DFT results

crystal & symmetry & case & theory & remark & result & observed \\
\hline
RhIrBi$_6$ & C2/m & 193Ir Mössbauer resonance & r2SCAN+rVV10 & - & isomer shift at Ir nuclei with respect to a metallic Ir absorber -0.58 mm/s & - \\
CsCeF$_5$ & P2$_1$/c & - & HSE & - & theoretical band gap E$_g$ 4.52 eV & - \\
Sr2InSn2 & C2/m & - & r²SCAN & - & density of states at the Fermi energy 0.27 per eV per atom & - \\
non-crystalline Ge$_{33.33}$O$_{66.67}$ & - & $\mathrm{Ni_{Ge}}$ defect, site-averaged & HSE & this method missed its lab check; a learned potential made the glass & E$_t$ − E$_V$, vertical transition +1 → 0 3.54 eV; E$_{CBM}$ − ε$_{vert}$(+1→0) 1.69 eV; E$_t$ − E$_V$, vertical transition 0 → -1 3.12 eV; E$_{CBM}$ − ε$_{vert}$(0→-1) 2.11 eV; E$_t$ − E$_V$, vertical transition -1 → 0 0.97 eV; E$_{CBM}$ − ε$_{vert}$(-1→0) 4.25 eV & - \\
Al0.867Co0.133P & F-43m & random alloy & r²SCAN & - & ρ$_{calc}$ 2.61 g cm⁻³ & - \\
Sr$_2$Pt$_2$Cd & Immm & (101) surface plane, outermost layer Sr, subsurface 2 Pt & r²SCAN & - & work function Φ 2.12 eV & - \\
In$_4$AsBi$_3$ & P$\bar{4}$3m & - & GGA-PBEsol & - & lowest optical phonon frequency at Γ (imaginary shown as negative) 23.34 1/cm & - \\
Mg$_3$Hg$_2$SeTe$_4$ & R3m & (0001) in-plane biaxial strain of +2%, no out-of-plane cell relaxation & HSE & - & theoretical band gap E$_g$ 1.10 eV & - \\
Ga$_2$Al$_4$O$_8$(O$_2$) & Pnnm & - & r²SCAN & - & effective hole mass parallel to a 4.2 m_e; b-axis hole mass m$_h$,b 6.4 m_e; effective mass of holes in the c direction 11 m_e & - \\
Mo$_2$S$_3$ & P2$_1$/m & - & r2SCAN+rVV10 & - & net spin moment 0.03 Bohr magnetons per atom & - \\
2-MnP$_4$ & - & for T = 600 K & r²SCAN & - & frequency at which the normalised accumulated lattice thermal conductivity for 100 nm crystallites reaches 50% 177 1/cm; frequency at which the normalised accumulated lattice thermal conductivity for 100 nm crystallites reaches 90% 296 1/cm & - \\
Ag2GeO2F2 & C2/m & - & r²SCAN & - & first-neighbor distance r(Ge–F) 1.88 Å; first-neighbor distance r(Ge–O) 1.88 Å; first-neighbor distance r(Ag–F) 2.29 Å & - \\
ZrNiSi & P2$_1$/m & - & r²SCAN & - & zirconium 4d density of states at the Fermi energy per eV per zirconium atom 0.48; nickel 3d density of states at the Fermi energy per eV per nickel atom 0.32; silicon 3p density of states at the Fermi energy per eV per silicon atom 0.11 & - \\
alpha-quartz SiO2 & P3221 & Ga on Si's site next to Ga on Si's site & HSE & - & charge-state transition level (-/0) referenced to the VBM 1.44 eV; charge-state transition level (-/0) under the CBM 6.35 eV; charge-state transition level (2-/-) referenced to the VBM 3.38 eV; charge-state transition level (2-/-) under the CBM 4.40 eV & - \\
Cd$_6$Te$_5$Se & Cm & - & GGA-PBEsol & - & compression modulus 42 GPa & - \\
Sc3CoAg2 & Cmmm & - & r²SCAN & - & scandium 3d density of states at the Fermi energy per eV per scandium atom 0.72; cobalt 3d density of states at the Fermi energy per eV per cobalt atom 0.27; silver 4d density of states at the Fermi energy per eV per silver atom 0.073 & - \\
HfTi$_2$Te$_6$ & P$\bar{3}$1m & (0001)-plane biaxial strain: -1% & rVV10 & - & lowest optical phonon frequency at Γ (imaginary shown as negative) 66.54 1/cm & - \\
Ta$_4$NiCo & I422 & [001] axis strained uniaxially by +1.5% & GGA-PBEsol & - & lowest optical phonon frequency at Γ (imaginary shown as negative) 69.59 1/cm & - \\
tin dioxide (100) grown on aluminum nitride (10$\bar{1}$0) & - & - & r2SCAN+rVV10 & - & work of separation W$_{sep}$ 2.76 J m⁻²; smallest cross-interface atomic separation 1.82 Å; interfacial dipole 2.12 eV & - \\
Mn$_3$Nb(PO$_4$)$_6$ & R3 & - & r2SCAN+U & - & manganese 3d density of states at the Fermi energy per eV per manganese atom 0.083; niobium 4d density of states at the Fermi energy per eV per niobium atom 0.010; phosphorus 3p density of states at the Fermi energy per eV per phosphorus atom 0.004; oxygen 2p density of states at the Fermi energy per eV per oxygen atom 0.49 & - \\
HgZn$_3$Te$_4$ & P$\bar{4}$3m & - & r2SCAN+rVV10 & - & compression modulus 50 GPa & - \\
Cs$_3$Rb$_3$AlF$_8$ & R$\bar{3}$m & - & r²SCAN & - & number of interstitial electrons per formula unit 0.46 & - \\
C54 TiSi$_2$ & - & - & rVV10 & - & length of lattice vector a 4.818 Å; cell parameter along the b axis 8.296 Å; cell parameter along the c axis 8.578 Å & a = 4.8, b = 8.268, c = 8.552 Å (diffraction, on the paper's own axes) \\
double perovskite Eu$_2$MgIrO$_6$ & - & - & HSE & - & theoretical band gap E$_g$ 0.83 eV & - \\
BaCa2Pd & Cmcm & - & r²SCAN & metallic, and in good metals electrons carry most of the heat & K/μ 2.03; longitudinal wave velocity 3.02 km s⁻¹; shear wave velocity 1.65 km s⁻¹; average sound speed v$_{avg}$ 1.84 km s⁻¹; Debye characteristic temperature 165 K; lower limit of lattice thermal conductivity 0.32 W/(m K) & - \\
BiMg$_2$ZrO$_6$ & R3 & - & r²SCAN & - & effective mass of conduction electrons within the a–b plane 1.3 m_e; c-axis electron effective mass 1.4 m_e & - \\
ScGa$_2$Al$_2$N$_5$ & R3m & (0001)-plane biaxial strain: -0.5% & HSE & - & lowest optical phonon frequency at Γ (imaginary shown as negative) 64.62 1/cm & - \\
TiSnO4 & I41md & - & r²SCAN & - & second-order elastic constant C$_{11}$ 443 GPa; second-order elastic constant C$_{12}$ 14.0 GPa; second-order elastic constant C$_{13}$ 161 GPa; second-order elastic constant C$_{33}$ 451 GPa; second-order elastic constant C$_{44}$ 108 GPa; second-order elastic constant C$_{66}$ 40.9 GPa & - \\
NbICl$_3$ & Immm & - & r2SCAN+rVV10 & - & convex hull distance ΔE$_{hull}$ 14 meV/atom; cohesive energy of the solid 3.79 eV atom⁻¹; ρ$_{calc}$ 3.83 g cm⁻³; energy of formation including the spin-orbit interaction -1.354 eV atom⁻¹ & - \\
UNpMnFe & F$\bar{4}$3m & - & r²SCAN & - & Np 5f PDOS per atom integrated over occupied states 4.2; neptunium 5f band centre (filled states only, Fermi level at zero) -1.22 eV; Mn 3d PDOS per atom integrated over occupied states 5.6; manganese 3d band centre (filled states only, Fermi level at zero) -2.70 eV; Fe 3d PDOS per atom integrated over occupied states 6.6; iron 3d band centre (filled states only, Fermi level at zero) -2.74 eV & - \\
non-crystalline 27.2Ta$_2$O$_5$–52.9HfO$_2$–19.9Sc$_2$O$_3$ (mol%) & - & - & r2SCAN+rVV10 & a learned potential made the glass; this method failed its lab check; its conductivities tend to be low & Allen–Feldman thermal conductivity κ$_{AF}$ at room temperature 0.780 W/(m K); 300 K thermal diffusivity 0.323 mm²/s & - \\
AlGa$_3$Bi$_4$S$_8$ & P$\bar{1}$ & - & MACE-MPA-0 (machine-learned potential) & - & V/N 23.1 Å3/atom & - \\